r2SCAN predicts that AgPtCl2F4 [C2/m, #12] (remark: has imaginary modes; without LO-TO splitting) has a highest optical phonon frequency at Γ of 555 cm⁻¹. In experiments on unstrained CdSe (zincblende, F-43m), the zone-centre TO phonon is 169 cm⁻¹ (300 K). LDA predicts that zinc-blende CdSe [F-43m] (-2% biaxial strain in the (110) plane) (remark: without LO-TO splitting) has a highest optical phonon frequency at Γ of 183 cm⁻¹. PBEsol predicts that AuZrPO5 [C2/c, #15] (remark: without LO-TO splitting) has a highest optical phonon frequency at Γ of 1058 cm⁻¹. PBEsol gives PuCoC2 [Amm2] (+1.5% biaxial strain in the (001) plane) (remark: without LO-TO splitting) a highest optical phonon frequency at Γ of 1206 cm⁻¹. r2SCAN0 predicts that CaGa4O7 [C2/c, #15] (remark: without LO-TO splitting) has a highest optical phonon frequency at Γ of 840 cm⁻¹. When unstrained HgS (P3121) is measured, the highest zone-centre phonon is 342 cm⁻¹ (Raman and infrared spectroscopy). HSE06+D3(BJ) predicts that cinnabar (mercury sulfide) [P3221, #154] ((11-20) in-plane biaxial strain of +0.8%) (remark: without LO-TO splitting) has a highest optical phonon frequency at Γ of 351 cm⁻¹. r2SCAN+U gives CoMnSeO6 [C2/c] (remark: without LO-TO splitting) a highest optical phonon frequency at Γ of 719 cm⁻¹. PET-OMat-S (machine-learned potential) predicts that V2Pd3Zn [P4/mmm] (remark: without LO-TO splitting) has a highest optical phonon frequency at Γ of 265 cm⁻¹. HSE06 gives RbZnAlBr6 [P312] (remark: without LO-TO splitting) a highest optical phonon frequency at Γ of 312 cm⁻¹. r2SCAN+rVV10 gives ZnInGaSe3S [P1, #1] (remark: without LO-TO splitting) a highest optical phonon frequency at Γ of 330 cm⁻¹. r2SCAN+U gives UWO6 [R-3] (remark: without LO-TO splitting) a highest optical phonon frequency at Γ of 956 cm⁻¹. When HgSe (F-43m) is measured, the highest zone-centre phonon is 133 cm⁻¹ (90 K, Raman scattering). r2SCAN predicts that rock-salt mercury selenide [Fm-3m, #225] (remark: has imaginary modes; without LO-TO splitting) has a highest optical phonon frequency at Γ of 90 cm⁻¹. PBEsol gives Hg2GeTe4 [I-42m, #121] (remark: without LO-TO splitting) a highest optical phonon frequency at Γ of 222 cm⁻¹. PET-OMat-S (machine-learned potential) predicts that PdNi2Sn [P4/mmm, #123] (remark: without LO-TO splitting) has a highest optical phonon frequency at Γ of 236 cm⁻¹. PBEsol predicts that RbSnSb [R3m, #160] (remark: without LO-TO splitting) has a highest optical phonon frequency at Γ of 172 cm⁻¹. r2SCAN predicts that Fe7Al2 [P-3m1, #164] ((0001) in-plane biaxial strain of +1.2%) (remark: without LO-TO splitting) has a highest optical phonon frequency at Γ of 342 cm⁻¹. PBEsol gives CsCl-type IrAl (at p = 16 GPa) (remark: without LO-TO splitting) a highest optical phonon frequency at Γ of 332 cm⁻¹. LDA predicts that Ti2Au2AlTl [P-4m2, #115] (remark: without LO-TO splitting) has a highest optical phonon frequency at Γ of 301 cm⁻¹. SevenNet-0 (machine-learned potential) predicts that BaMg5Ga2 [Immm, #71] (remark: without LO-TO splitting) has a highest optical phonon frequency at Γ of 220 cm⁻¹. HSE06 gives CdRh2Al [Fm-3m, #225] (remark: without LO-TO splitting) a highest optical phonon frequency at Γ of 248 cm⁻¹. SevenNet-l3i5+D3(BJ) (machine-learned potential) gives stannite Cu2HgSnSe4 [I-42m, #121] (+1% [110] uniaxial strain) (remark: without LO-TO splitting) a highest optical phonon frequency at Γ of 223 cm⁻¹. r2SCAN+rVV10 predicts that ZnMnTe2 [R3m, #160] (remark: without LO-TO splitting) has a highest optical phonon frequency at Γ of 201 cm⁻¹. PET-MAD-S 1.6 (machine-learned potential) gives MoWO5 [Amm2, #38] (remark: without LO-TO splitting) a highest optical phonon frequency at Γ of 741 cm⁻¹. PET-OMat-S+D3(BJ) (machine-learned potential) predicts that In2Sb2S3Se3 [R3m] (+2% biaxial strain in the (0001) plane, other dimensions held) (remark: without LO-TO splitting) has a highest optical phonon frequency at Γ of 251 cm⁻¹.